With r2SCAN + SOC, we obtain for CrVO4 in C2/m a magnetic anisotropy constant of 0.060 MJ/m³, a magnetic anisotropy energy of 0.025 meV per magnetic atom and a spin magnetisation of 0.51 T.
Calculations on FePd4In in C2/m with r2SCAN + SOC yield a magnetic anisotropy constant of 0.26 MJ/m³, a magnetic anisotropy energy of 0.15 meV per magnetic atom, a magnetic anisotropy field of 1.4 T, a magnetic hardness parameter of 1.22, a bound on the energy product of 43 kJ/m³ and a spin magnetisation of 0.47 T.
Calculations on Pd3Pt2 in #139 with r2SCAN + SOC yield a magnetic anisotropy constant of 1.74 MJ/m³, a magnetic anisotropy energy of 0.16 meV per magnetic atom, a magnetic hardness parameter of 6.67, a bound on the energy product of 10 kJ/m³ and a spin magnetisation of 0.22 T.
Calculations on Ni5Ir3 in #65 with r2SCAN + SOC yield a magnetic anisotropy constant of 4.14 MJ/m³, a magnetic anisotropy energy of 0.83 meV per magnetic atom, a magnetic anisotropy field of 33 T, a magnetic hardness parameter of 7.17, a bound on the energy product of 20 kJ/m³ and a spin magnetisation of 0.32 T.
With r2SCAN + SOC, we obtain for MnSi in #14 a magnetic anisotropy constant of 0.47 MJ/m³, a magnetic anisotropy energy of 0.069 meV per magnetic atom, a magnetic anisotropy field of 1.2 T, a magnetic hardness parameter of 0.80, a bound on the energy product of 184 kJ/m³ and a spin magnetisation of 0.96 T. Measurements on MnSi (P213) find a saturation magnetisation of 0.188 T (field-induced saturation, low temperature).
With r2SCAN + SOC, we obtain for VS2 in #166 a magnetic anisotropy constant of -0.32 MJ/m³, a magnetic anisotropy energy of -0.11 meV per magnetic atom and a spin magnetisation of 0.21 T.
With r2SCAN + SOC, we obtain for MnRh6Pd in P4/mmm a magnetic anisotropy constant of 0.46 MJ/m³ and a magnetic anisotropy energy of 0.32 meV per magnetic atom.
With r2SCAN + SOC, we obtain for Bi2MnTiO6 in R3 a magnetic anisotropy constant of 0.070 MJ/m³ and a magnetic anisotropy energy of 0.058 meV per magnetic atom.
With r2SCAN + SOC, we obtain for YZrFe10 in #47 a magnetic anisotropy constant of 0.27 MJ/m³, a magnetic anisotropy energy of 0.029 meV per magnetic atom, a magnetic anisotropy field of 0.43 T, a magnetic hardness parameter of 0.37, a bound on the energy product of 392 kJ/m³ and a spin magnetisation of 1.58 T.
Calculations on CoRh2Pt in #123 with r2SCAN + SOC yield a magnetic anisotropy constant of 0.96 MJ/m³, a magnetic anisotropy energy of 0.33 meV per magnetic atom, a magnetic anisotropy field of 3.2 T, a magnetic hardness parameter of 1.47, a bound on the energy product of 111 kJ/m³ and a spin magnetisation of 0.75 T.
With r2SCAN + SOC, we obtain for Ca3IrO6 in #148 a magnetic anisotropy constant of 6.69 MJ/m³ and a magnetic anisotropy energy of 5.8 meV per magnetic atom.
Calculations on CaMn2P2 in #164 with r2SCAN + SOC yield a magnetic anisotropy constant of 0.058 MJ/m³ and a magnetic anisotropy energy of 0.018 meV per magnetic atom.
With r2SCAN + SOC, we obtain for In2CrF6 in #2 a magnetic anisotropy constant of 0.47 MJ/m³ and a magnetic anisotropy energy of 0.40 meV per magnetic atom.
With r2SCAN + SOC, we obtain for K2NaThF8 in #47 a magnetic anisotropy constant of 0.015 MJ/m³, a magnetic anisotropy energy of 0.0091 meV per magnetic atom and a spin magnetisation of 0.06 T.
With r2SCAN + SOC, we obtain for MnPt12Sn3 in #123 a magnetic anisotropy constant of 0.49 MJ/m³, a magnetic anisotropy energy of 0.78 meV per magnetic atom, a magnetic anisotropy field of 5.2 T, a magnetic hardness parameter of 3.34, a bound on the energy product of 11 kJ/m³ and a spin magnetisation of 0.23 T.
With r2SCAN + SOC, we obtain for Li2CrTi2S6 in #12 a magnetic anisotropy constant of 0.0099 MJ/m³ and a magnetic anisotropy energy of 0.012 meV per magnetic atom.
With r2SCAN + SOC, we obtain for MoPt6Al in #123 a magnetic anisotropy constant of -0.71 MJ/m³, a magnetic anisotropy energy of -0.53 meV per magnetic atom and a spin magnetisation of 0.12 T.
With r2SCAN + SOC, we obtain for CrRh5As in #123 a magnetic anisotropy constant of -0.050 MJ/m³.
With r2SCAN + SOC, we obtain for YVPt6 in P4/mmm a magnetic anisotropy constant of 2.83 MJ/m³ and a magnetic anisotropy energy of 2.3 meV per magnetic atom.
With r2SCAN + SOC, we obtain for Cr2FeB2 in #65 a magnetic anisotropy constant of 0.24 MJ/m³ and a magnetic anisotropy energy of 0.068 meV per magnetic atom.
Calculations on FePt in Pmma with r2SCAN + SOC yield a magnetic anisotropy constant of 3.34 MJ/m³, a magnetic anisotropy energy of 0.58 meV per magnetic atom, a magnetic anisotropy field of 5.6 T, a magnetic hardness parameter of 1.36, a bound on the energy product of 454 kJ/m³ and a spin magnetisation of 1.51 T. When FePt (L1_0, P4/mmm) is measured, the magnetic anisotropy constant is 7 MJ/m³ (uniaxial) and the saturation magnetisation is 1.433 T (298 K).
With r2SCAN + SOC, we obtain for HfMnAs2 in #164 a magnetic anisotropy constant of -1.21 MJ/m³, a magnetic anisotropy energy of -0.57 meV per magnetic atom and a spin magnetisation of 0.63 T.
With r2SCAN + SOC, we obtain for MoCrNiIr in Pmmm a magnetic anisotropy constant of 4.27 MJ/m³, a magnetic anisotropy energy of 1.4 meV per magnetic atom, a magnetic anisotropy field of 50 T, a magnetic hardness parameter of 10.89, a bound on the energy product of 9 kJ/m³ and a spin magnetisation of 0.21 T.
With r2SCAN + SOC, we obtain for Fe2CoPt in I4/mmm a magnetic anisotropy constant of 6.28 MJ/m³, a magnetic anisotropy energy of 0.67 meV per magnetic atom, a magnetic anisotropy field of 8.3 T, a magnetic hardness parameter of 1.48, a bound on the energy product of 716 kJ/m³ and a spin magnetisation of 1.90 T.
With r2SCAN + SOC, we obtain for C24H18Cl4Mn2N12 in #2 a magnetic anisotropy constant of 0.034 MJ/m³ and a magnetic anisotropy energy of 0.072 meV per magnetic atom.
Calculations on Hf2CoPt9 in #123 with r2SCAN + SOC yield a magnetic anisotropy constant of 0.57 MJ/m³ and a magnetic anisotropy energy of 0.66 meV per magnetic atom.
With r2SCAN + SOC, we obtain for Sr3MnSn2O9 in P-3m1 a magnetic anisotropy constant of 0.011 MJ/m³ and a magnetic anisotropy energy of 0.013 meV per magnetic atom.
Calculations on Cr5Te8 in P-3m1 with r2SCAN + SOC yield a magnetic anisotropy constant of 0.11 MJ/m³, a magnetic anisotropy energy of 0.043 meV per magnetic atom and a spin magnetisation of 0.51 T. In experiments on CrTe1.6 (alloy, C2/m), the saturation moment per atom is 0.9231 μB (saturation magnetization).
Calculations on ScMn3B2 in #191 with r2SCAN + SOC yield a magnetic anisotropy constant of -1.09 MJ/m³, a magnetic anisotropy energy of -0.15 meV per magnetic atom and a spin magnetisation of 1.05 T.
Calculations on MgCoNi in Amm2 with r2SCAN + SOC yield a magnetic anisotropy constant of 0.93 MJ/m³, a magnetic anisotropy energy of 0.23 meV per magnetic atom, a magnetic anisotropy field of 3.9 T, a magnetic hardness parameter of 1.78, a bound on the energy product of 73 kJ/m³ and a spin magnetisation of 0.61 T.
Calculations on CsFe2Se3 in Cmcm with r2SCAN + SOC yield a magnetic anisotropy constant of 0.16 MJ/m³ and a magnetic anisotropy energy of 0.083 meV per magnetic atom.
With r2SCAN + SOC, we obtain for MnSnVCl6 in #163 a magnetic anisotropy constant of -0.12 MJ/m³ and a magnetic anisotropy energy of -0.083 meV per magnetic atom.